DFT results

| Crystal | Symmetry | System | measured | Method | Bulk elastic modulus [GPa] |
|---|---|---|---|---|---|
| Co₂AlGe₂ (cobalt aluminum germanide) | P3̄m1, trigonal | - | - | r²SCAN | 152 |
| sperrylite (platinum diarsenide) | - | - | bulk modulus 220 GPa (high-pressure equation of state) | PET-MAD, Reuss's bound at 300 K, on a structure that the potential relaxed and DFT didn't | 126 |
| CuPd₃Te₆ (copper palladium telluride) | R3, rhombohedral | - | - | r²SCAN | 76 |
| intermetallic BaPdPtGa | R3m, rhombohedral | - | - | r²SCAN | 66 |
| Ti4VZn | C2/m | - | - | r²SCAN | 116 |
| Ca₄SnTe₅ (calcium tin telluride) | I4/mmm, tetragonal | - | - | r2SCAN+rVV10 | 43 |
| LiCdSb (lithium cadmium antimonide) | P6₃mc, hexagonal | - | - | r²SCAN | 36 |
| FeCrTeO₆ | P4₂nm, tetragonal | - | - | r2SCAN+U | 212 |
| Tl₂Ge₂S₅ | C2/c, monoclinic | - | - | r2SCAN+rVV10 | 22 |
| intermetallic Fe₃ZnAl₄ | P4/mmm, tetragonal | - | - | r²SCAN | 127 |
| szomolnokite (FeSO₄·H₂O) | C2/c, monoclinic | - | bulk modulus 45.2 GPa (high-pressure XRD) | vdW-DF2 | 48 |
| intermetallic Y₂AgIn | P4/mmm, tetragonal | - | - | r²SCAN | 67 |
| ZrPtCuSi₂ (zirconium platinum copper silicide) | I4̄m2, tetragonal | - | - | r²SCAN | 178 |
| intermetallic Y₁₅WAu₁₆ | Fm3̄m, cubic | - | - | r²SCAN | 96 |
| intermetallic Hf₆GaSn₂ | P6̄2m, hexagonal | - | - | r²SCAN | 125 |
| BaAl2ZrO6 | R-3 | - | - | GGA-PBEsol | 113 |
| ZrMnRhGe (zirconium manganese rhodium germanide) | F4̄3m, cubic | cell parameters taken from TiMnRhGe | - | r²SCAN | 316 |
| intermetallic Ni₂PtSn | P4/mmm, tetragonal | - | - | r²SCAN | 198 |
| intermetallic Ta₃W₁₃ | Amm2, orthorhombic | - | - | r²SCAN | 299 |
| intermetallic TiNb₂Mo | Immm, orthorhombic | - | - | r²SCAN | 173 |
| intermetallic VMo₅Al₂ | P4̄m2, tetragonal | - | - | r²SCAN | 228 |
| Mg3IrO6 | Ia-3 | - | - | r²SCAN | 149 |
| B2 TaW | - | - | - | r²SCAN | 258 |
| ScTiVO4 | P41 | - | - | r2SCAN+U | 177 |
| K₂AcScSe₄ (potassium actinium scandium selenide) | P2/m, monoclinic | - | - | MACE-MPA-0 (machine-learned potential) | 33 |
| TiMo₂In₂C₂ (titanium molybdenum indium carbide) | P3m1, trigonal | - | - | r²SCAN | 151 |
| intermetallic Ta₄NiGa | I422, tetragonal | - | - | r²SCAN | 215 |
| Sb2Te2S | R-3m | - | - | r2SCAN+D4 | 29 |
| ZnMn₄O₅ (zinc manganese oxide) | I4/m, tetragonal | - | - | r2SCAN+U | 166 |
| intermetallic VMo₅Ni₂ | P4̄m2, tetragonal | - | - | GGA-PBEsol | 260 |
| intermetallic Ca₅Ir | Pnma, orthorhombic | - | - | r²SCAN | 25 |
| larnite (dicalcium silicate) | - | - | bulk modulus 103 GPa (powder) | r²SCAN | 109 |